| compound | space group | case | theory | remark | result | observed |
|---|---|---|---|---|---|---|
| BaRh2Si2 | P21/c | - | DFT (r2SCAN) | - | first-neighbor distance r(Rh–Si) 2.32 angstrom; first-neighbor distance r(Ba–Rh) 3.21 angstrom | - |
| monoclinic ZrO2 | P21/c | at 300 K | DFT (r2SCAN) | - | lattice thermal conductivity κL in the a direction 9.8 W/mK; κL along b 12 W/mK; κL along c 9.0 W/mK | thermal conductivity = 7.1 W/(m K) (monoclinic, ceramic, 298 K, undoped) |
| AgTaW2Mo4 | P4/mmm | - | DFT (r2SCAN) | - | density ρ 13.37 g/cm3; average nearest-neighbor distance ⟨dNN⟩ 2.745 angstrom; lattice parameter along the a axis 4.502 angstrom; lattice parameter c 6.373 angstrom; average distance from the Ag site to its 8 nearest neighbors 2.785 angstrom | - |
| tetragonal Mg4RhNi | P4/mmm | - | DFT-PBEsol | - | E_form -0.22 eV per atom | - |
| C14H13AuCl2N4O2 | P-1 | - | r²SCAN+rVV10 | - | E_form -0.17 eV per atom | - |
| EuV2Al20 | Fd-3m | - | DFT (r2SCAN) | metallic, and in good metals electrons carry most of the heat | ratio of bulk modulus to shear modulus 1.42; longitudinal speed of sound 7.35 km/s; vt 4.43 km/s; mean sound speed 4.90 km/s; T_Debye 574 K; minimum lattice thermal conductivity 1.4 W/mK | - |
| ZrNbOx glass (Zr:Nb = 77:23) | - | - | r²SCAN+rVV10 | a learned potential made the glass | Cahill minimum lattice thermal conductivity at 300 K 1.0 W/mK; Cahill–Pohl κ_min(T → ∞) 1.2 W/mK; compressional wave velocity 5.73 km/s; vT 2.93 km/s | - |
| MgHgSi2As4 | I-4 | Mn on Si's site | the study of a defect (r²SCAN, along one configuration coordinate) | - | FWHM of the defect emission band at 300 K 0.29 eV; HR factor of the defect 12.3 | - |
| MAX-phase Ti2AlN | - | (0001) plane strained biaxially by +0.5% | DFT (r2SCAN) | - | lowest q = 0 optical phonon frequency ν_opt (minus sign if imaginary) 108.5 1/cm | - |
| rhombohedral Li8TaNb7O24 | R3 | - | PBE0 | - | net magnetic moment μ 0.00 Bohr magnetons per atom | - |
| orthorhombic Ti3Ta2MoB4 | Amm2 | - | DFT (r2SCAN) | - | elastic constant C44 190 GPa; elastic constant C55 187 GPa; elastic constant C66 204 GPa | - |
| rhombohedral Ce6TaO12 | R-3 | - | r²SCAN+U | - | Ce 5d projected DOS at the Fermi level (states/eV per Ce atom) 0.014; Ce 4f projected DOS at the Fermi level (states/eV per Ce atom) 2.91; Ta 5d projected DOS at the Fermi level (states/eV per Ta atom) 0.024; O 2p projected DOS at the Fermi level (states/eV per O atom) 0.017 | - |
| cubic Ca6SnO8 | Fm-3m | - | a hybrid's calculation of manganese's light (HSE06 ΔSCF on r²SCAN+U's structure, scaled to measurement) | - | Mn²⁺ emission energy 2.114 eV | - |
| hexagonal KCuSe | P6_3/mmc | (11-21) slab | r²SCAN+rVV10 | - | specific surface energy 0.54 J/m² | - |
| monoclinic In6Se7 | P2_1/m | - | Boltzmann equation in r²SCAN | - | r2SCAN BTE mode-averaged phonon linewidth normalized by frequency at 300 K 8.97 % | - |
| Ti7W6O30 | P1 | - | r²SCAN+U | - | Js 0.011 T | - |
| rhombohedral Th3ZrC4 | R-3m | (01-15) slab | DFT (r2SCAN) | - | specific surface energy 1.12 J/m² | - |
| Y10IrSb5 | Pmc21 | - | r²SCAN+rVV10 | - | first-neighbor distance r(Y–Ir) 2.76 angstrom; first-neighbor distance r(Y–Sb) 3.00 angstrom | - |
| CoV on amorphous HfSiO4 | - | - | r²SCAN with HSE06 band edges | a learned potential made the glass; doubtful | p-type Schottky barrier height 4.625 eV | - |
| tetragonal Ba5Ho8Mn4O21 | I4/m | - | r²SCAN+U | - | average volume per atom 14.3 Å3/atom | volume = 14.50 Å³/atom (diffraction) |
| ScMgCd2 | Fm-3m | - | DFT (r2SCAN) | - | 400–700 nm absorption cross section per volume of a sphere in water in the small-particle limit 15 μm²/μm³; 700–1350 nm absorption cross section per volume of a sphere in water in the small-particle limit 6.7 μm²/μm³ | - |
| PbTiO3 | R-3c | - | DFT (r2SCAN) | - | first-neighbor distance r(Ti–O) 1.97 angstrom; first-neighbor distance r(Pb–O) 2.68 angstrom | - |
| Ca3PbH2 | Cmcm | at 300 K | DFT (r2SCAN) | - | phonon frequency at which cumulative κ_lat reaches 50% of the total 35 1/cm; phonon frequency at which cumulative κ_lat reaches 90% of the total 181 1/cm | - |
| BaAu2 | Imma | on the lattice of BaHg2 | hybrid DFT (HSE06) | - | Debye temperature from elastic constants 127.4 K | - |
| monoclinic LiSr2Fe2N3 | C2/c | - | DFT (r2SCAN) | - | average volume per atom 15.3 Å3/atom | - |
| LiFeI4 | P2/m | spins alternating (001) planes | rev-vdW-DF2 | doubtful: a label or description may not fit the structure that was computed | maximum site-projected spin moment 3.396 μB; energy relative to the ferromagnetically initialized state -20.08 meV per Fe atom | - |
| tetragonal Cu2BeSiSe4 | I-42m | - | DFT (r2SCAN) | - | E_form -0.48 eV per atom | - |
| monoclinic Gd2Cl3 | C2/m | - | r²SCAN+rVV10 | - | bandgap pressure coefficient αP -23.1 meV/GPa; calculated band gap volume deformation potential 0.74 eV; calculated hydrostatic deformation potential of the lowest direct gap (dE/d ln V) 0.75 eV; slope of ln(magnetic moment) vs. ln(volume) 0.07; modulus of hydrostatic compression 32.0 GPa | - |
| Zn2GeSiP4 | I-4 | Al on Zn's site, site 2a at 0 0 0, in the growth that favours it most | r²SCAN with HSE06 band edges | - | formation energy (charge +1, Fermi level at VBM) -0.77 eV; formation energy (charge 0, Fermi level at VBM) 1.07 eV | - |
| PbPoO3 | Pna21 | - | r²SCAN+rVV10 | - | calculated VBM–CBM gap 2.60 eV | - |
| NbPt | P4/mmm | - | DFT (r2SCAN) | - | average vacancy-set energy 2.32 eV | - |
| TiTaSe | P4/nmm | - | r²SCAN+rVV10 | - | maximum ρλ over the transport axes 120 ×10⁻¹⁶ Ω m² | - |